## GdFeC2 (Amm2, 8 atoms per cell, polycrystal, powder diffraction)
Experimental results
unit cell volume: 101.1 Å³

## KCa10V7O28 (R3c, hexagonal axes, Z = 6, diffraction)
Experimental results
unit cell volume: 3846 Å³

## Tl2Pd3Se2 (R-3m, hexagonal axes, 21 atoms per cell, diffraction)
Experimental results
unit cell volume: 426.8 Å³

## Eu2PBr (R-3m, hexagonal axes, 12 atoms per cell, diffraction)
Experimental results
unit cell volume: 364.7 Å³

## MnSe (β, zinc blende, F-43m, Z = 4)
Experimental results
unit cell volume: 203.3 Å³

## CdSe (wurtzite, P63mc, 4 atoms per cell, powder, 300 K, x-ray pair distribution function refinement)
Experimental results
unit cell volume: 112.4 Å³

## H6C6NClO2 (P21/m, Z = 2, 293 K, diffraction)
Experimental results
unit cell volume: 353.3 Å³

## Ba2YReO6 (Fm-3m, 40 atoms per cell, 18 K, time-of-flight neutron powder diffraction)
Experimental results
unit cell volume: 584.3 Å³

## CoGa (CsCl type, Pm-3m, Z = 1)
Experimental results
unit cell volume: 23.89 Å³

## TaS3 (C2/m, 48 atoms per cell, 293 K, diffraction)
Experimental results
unit cell volume: 934.1 Å³

## ScNiGa (Pnma, 12 atoms per cell, Guinier powder XRD)
Experimental results
unit cell volume: 189.8 Å³

## Ni20Sn3B6 (Fm-3m, Z = 4, diffraction)
Experimental results
unit cell volume: 1190 Å³

## NaCl (Fm-3m, 8 atoms per cell)
Experimental results
unit cell volume: 179.7 Å³

## TiMnO3 (R-3, hexagonal axes, Z = 6, diffraction)
Experimental results
unit cell volume: 326.7 Å³

## NaV2AgO4F4 (P2/c, 24 atoms per cell, 100 K, diffraction)
Experimental results
unit cell volume: 298.1 Å³

## KErO2 (R-3m, hexagonal axes, 12 atoms per cell, diffraction)
Experimental results
unit cell volume: 189.3 Å³

## NaMnAs (P4/nmm, 6 atoms per cell, high-resolution X-ray diffraction)
Experimental results
unit cell volume: 125.9 Å³

## Cs2MnCl6 (K2PtCl6 type, Fm-3m, Z = 4, X-ray powder diffraction)
Experimental results
unit cell volume: 1052 Å³

## CaAl2Si2H4O10 (Pnma, 76 atoms per cell, 233 K, diffraction)
Experimental results
unit cell volume: 673.5 Å³

## CaAl2B2O7 (R-3c, hexagonal axes, Z = 6, single crystal, single-crystal X-ray diffraction)
Experimental results
unit cell volume: 934.4 Å³

## U2Mo (γ, C11b, I4/mmm, 6 atoms per cell)
Experimental results
unit cell volume: 115.5 Å³

## BaCdSb2 (SrZnBi2 type, I4/mmm, Z = 4, single crystal, X-ray diffraction)
Experimental results
unit cell volume: 501.9 Å³

## SrPd2 (MgCu2 type, Fd-3m, 24 atoms per cell)
Experimental results
unit cell volume: 476.4 Å³

## K2NaAlF6 (Fm-3m, 40 atoms per cell, diffraction)
Experimental results
unit cell volume: 534.6 Å³